Computed values

Calculations on S on O's site in beta-Ga2O3 [C2/m] with r²SCAN yield a metastable (+3/+2) CTL above the VBM of -0.20 eV, a metastable (+2/+1) CTL above the VBM of 0.90 eV and a metastable (+1/0) CTL above the VBM of 0.38 eV.
Calculations on ErCo2B2 [I4/mmm, tetragonal] with r²SCAN yield an interband ε2 at 3 eV of 8.9 and an interband ε2 at 5 eV of 8.7.
With r²SCAN, we obtain for CoNi4Rh2Ir [P2/m, monoclinic] a Co 3d orbital occupancy per atom of 7.7, a centroid of the occupied Co 3d PDOS (EF = 0) of -2.77 eV, a Ni 3d orbital occupancy per atom of 8.7, a centroid of the occupied Ni 3d PDOS (EF = 0) of -2.26 eV, a Rh 4d orbital occupancy per atom of 8.3 and a centroid of the occupied Rh 4d PDOS (EF = 0) of -3.18 eV.
With PET-OMAD-S (machine-learned potential), we obtain for WAs [Cmcm, orthorhombic] ((001)-plane biaxial strain: +1.5%) a V/N of 15.8 Å3/atom.
With r2SCAN with HSE06 band edges, we obtain for bromine substituting for sulfur in IrPS [P213, cubic] (remark: further charges may be stable) a (+1/0) CTL above the VBM of 2.26 eV and a (+1/0) CTL below the CBM of 0.45 eV.
Calculations on In3Al2F9 [R-3c, rhombohedral] with r²SCAN yield a density of states effective mass for electrons of 1.8 m_0, an effective conduction band density of states (300 K) of 5.9e+19 cm⁻³, an energy of the next conduction band above the lowest one of 0.00 eV, a mh of 3.9 m_0, a valence-band density-of-states effective mass of 6.5 m_0 and a NV (300 K) of 4.1e+20 cm⁻³.
Calculations on cobalt hexafluorozirconate (CoZrF6) [R-3m, rhombohedral] with r2SCAN+U yield an unsigned quadrupole coupling constant (QCC) of Zr of 0.668 MHz, a position of the highest-frequency peak in the zirconium NQR spectrum of 0.200 MHz, a F-site Vzz of 7.33 ×10²¹ V/m² and an EFG asymmetry parameter η at the F site of 0.08.
With r²SCAN, we obtain for silica (SiO2) [Ama2, orthorhombic] (at p = 8 GPa) an electron band mass of 0.50 m_0. Measurements on SiO2 (amorphous) find an electron mass of 0.5 m_e (film, tunnelling effective mass, thermally grown thin oxide, Fowler-Nordheim tunnelling).
Calculations on the (100) surface of TiPtAuCu [I-4m2] (9.7 Å film) with HSE yield a density of states within about 0.2 eV of the Fermi energy of 0.463 states/eV per atom.
Calculations on FePd3Au2 [Cmmm, orthorhombic] with r²SCAN yield a G of 42.6 GPa, an E of 118 GPa, a Poisson's ratio ν of 0.38, a ρ_calc of 13.7 g cm⁻³, an inverse volume compressibility of 168 GPa and a universal anisotropy of 2.4.
With r2SCAN+rVV10 with HSE06 band edges, we obtain for trigonal Si3N4 (10-10) covered by hexagonal MoP (0001) (remark: this method failed a lab check: a barrier's change between two metals on one substrate) an electron Schottky barrier of 4.13 eV and a hole Schottky barrier of 2.01 eV.
Calculations on Mn5Rh6Al [Immm, orthorhombic] with r²SCAN yield a Mn 3d projected DOS at the Fermi level (states/eV per Mn atom) of 0.28, a Rh 4d projected DOS at the Fermi level (states/eV per Rh atom) of 0.53 and an Al 3p projected DOS at the Fermi level (states/eV per Al atom) of 0.22.
Calculations on CsLa(NH2)4 [Cc, monoclinic] with r²SCAN yield a NN N–H separation of 1.02 Å, a NN La–N separation of 2.49 Å and a NN Cs–N separation of 3.29 Å.
Calculations on LaPtCd2 [Cmcm, orthorhombic] with r2SCAN+rVV10 yield a G of 34 GPa and an E of 91 GPa.
With r²SCAN, we obtain for LiLaSbH [P4/nmm, tetragonal] an energy above the convex hull of 21 meV/atom, a crystal binding energy relative to isolated atoms of 3.64 eV atom⁻¹, a ρ_calc of 5.53 g cm⁻³ and a heat of formation with spin-orbit effects included of -1.042 eV atom⁻¹.
Calculations on Sc2InN3 [Immm, orthorhombic] with HSE yield a calculated lowest direct band-gap energy E_dir of 2.900 eV.
Calculations on BaAg(SeO4)2 [P-1, triclinic] with r²SCAN yield an Ag-site Vzz of -15.0 ×10²¹ V/m², an EFG asymmetry parameter η at the Ag site of 0.18, a Ba-site Vzz of 4.01 ×10²¹ V/m², an EFG asymmetry parameter η at the Ba site of 0.79, an unsigned quadrupole coupling constant (QCC) of Ba of 22.9 MHz and a position of the highest-frequency peak in the barium NQR spectrum of 12.6 MHz.
Calculations on GdCrO3 [Pnma] with HSE yield a magnitude of the largest Gd magnetic moment within atomic spheres of 6.87 Bohr magnetons and a magnitude of the largest Cr magnetic moment within atomic spheres of 2.41 Bohr magnetons. As measured, it has an ordered moment of 2.36 μB (for Cr, 20 K, neutron powder diffraction).
With HSE, we obtain for Tl4CeBi3S8 [R-3m, rhombohedral] a calculated energy band gap of 1.15 eV.
Calculations on TlTmSnBr6 [P312] with r2SCAN+rVV10 yield a V/N of 36.0 Å3/atom.
With r2SCAN+rVV10, we obtain for CdZnTe2 [I-42d] an energy above the convex hull of 4 meV/atom, a crystal binding energy relative to isolated atoms of 2.53 eV atom⁻¹, a ρ_calc of 5.77 g cm⁻³ and a heat of formation with spin-orbit effects included of -0.513 eV atom⁻¹.
With r²SCAN, we obtain for ScZn2Ga3 [Cmmm, orthorhombic] a Sc 3d projected DOS at the Fermi level (states/eV per Sc atom) of 0.67, a Zn 3d projected DOS at the Fermi level (states/eV per Zn atom) of 0.012, a Ga 4s projected DOS at the Fermi level (states/eV per Ga atom) of 0.039 and a Ga 4p projected DOS at the Fermi level (states/eV per Ga atom) of 0.25.
Calculations on RbLiS [P4/nmm, tetragonal] with r²SCAN yield a band gap pressure coefficient of 178 meV/GPa, a calculated volumetric deformation potential of the energy gap of -4.81 eV, a calculated aV (lowest direct gap) of -5.15 eV and an inverse volume compressibility of 27.1 GPa.
With r²SCAN, we obtain for the (103) facet of Sc3RuSi3 [Pnma, orthorhombic] a specific surface energy of 1.66 J m⁻².